Na has a first electron affinity of 53 kJ/mol.

Zr's first electron affinity is 42 kJ/mol.

The first electron affinity of Dy is 1.5 kJ/mol.

At has a first electron affinity of 233 kJ/mol.

What is the first electron affinity of Be? It is zero or negative, since the atom doesn't bind an extra electron.

Te's first electron affinity is 190 kJ/mol.